DFT results

Calculations on Ni4RhPt (P4/mmm) with r2SCAN+SOC yield a Pt orbital moment for magnetization along the a axis of 0.096 μ_B.
Calculations on I9Nb6S (No. 2) with r2SCAN+rVV10 yield an average volume per atom of 31.5 Å³ per atom.
With DFT-r2SCAN, we obtain for As3Ba2Y (No. 12) a ΔEf of -1.20 eV per atom.
With SCAN, we obtain for Lu2NbO7Sc (No. 8) (at the lattice parameters of Lu2AlNbO7) a calculated band-gap energy of 4.39 eV.
With DFT-r2SCAN, we obtain for CoH4Na (No. 123) an average volume per atom of 8.0 Å³ per atom.
Calculations on orthorhombic SrCaSn(100) on a monoclinic CaAl4O7(100) substrate with r2SCAN+rVV10 yield a work per unit area to separate the interface into two free surfaces of 1.39 J/m^2, a shortest nearest-neighbour distance across the interface of 2.23 angstrom and an interface dipole potential step ΔV of -0.39 eV.
With DFT-r2SCAN, we obtain for Al9BaPt (No. 194) an average net Bader charge per Ba atom of 1.12 e, an average net Bader charge per Pt atom of -4.75 e and an average net Bader charge per Al atom of 0.40 e.
With r2SCAN+U+rVV10, we obtain for CoCl2·2H2O (No. 12) a chlorine 3p occupation number per atom of 5.6 and a chlorine 3p band centre (filled states only, valence band top at zero) of -1.87 eV.
Calculations on GaIr2Nb2Sb (No. 122) with DFT-r2SCAN yield a Nb–Ir nearest-neighbor distance of 2.59 angstrom, an Ir–Ga nearest-neighbor distance of 2.63 angstrom and an Ir–Sb nearest-neighbor distance of 2.66 angstrom.
With HSE06+SOC, we obtain for electrons in the conduction band of Ge3O8Zn2 (No. 12) a Seebeck coefficient at 300 K and a carrier concentration of 1e+18 cm⁻³ of -340 μV K⁻¹, a Seebeck coefficient at 300 K and a carrier concentration of 1e+19 cm⁻³ of -157 μV K⁻¹ and a Seebeck coefficient at 300 K and a carrier concentration of 1e+20 cm⁻³ of -43 μV K⁻¹.
With DFT-r2SCAN, we obtain for Ni3Sn4U3 (No. 220) a ħω_p of 1.25 eV, an rms Fermi velocity ⟨v_F²⟩^(1/2) of 1.15 ×10⁵ m/s and a product of electrical resistivity ρ and carrier mean free path λ of 39.2 ×10⁻¹⁶ Ω m².
With PBEsol+DMFT, we obtain for ruthenium diboride (RuB2) (No. 59) (under biaxial strain of +1% in the (100) plane, other dimensions fixed) a calculated band-gap energy of 0.00 eV. As measured, unstrained RuB2 (orthorhombic layered, puckered boron honeycomb, Pmmn) has a band gap of 0 eV (metallic, no gap).
Calculations on (NH4)2FeF5·H2O (No. 60) with DFT-HSE06 yield a magnitude of the largest Fe magnetic moment within atomic spheres of 4.10 μ_B.
Calculations on a W-for-Cd substitution in cadmium telluride (CdTe) with r2SCAN+rVV10 with HSE06 band edges yield a (2+/+) charge transition level above the VBM of 0.76 eV, a (2+/+) charge transition level below the CBM of 0.81 eV, a (+/0) charge transition level above the VBM of 1.45 eV and a (+/0) charge transition level below the CBM of 0.12 eV.
Calculations on Co3Rh (No. 194) with DFT-r2SCAN yield a magnetization M of 1.61 μ_B/atom.
Calculations on cubic Fe3Si(110) on an orthorhombic Sb2S3(100) substrate with r2SCAN+rVV10 yield a shortest nearest-neighbour distance across the interface of 2.20 angstrom and an interface dipole potential step ΔV of 0.29 eV.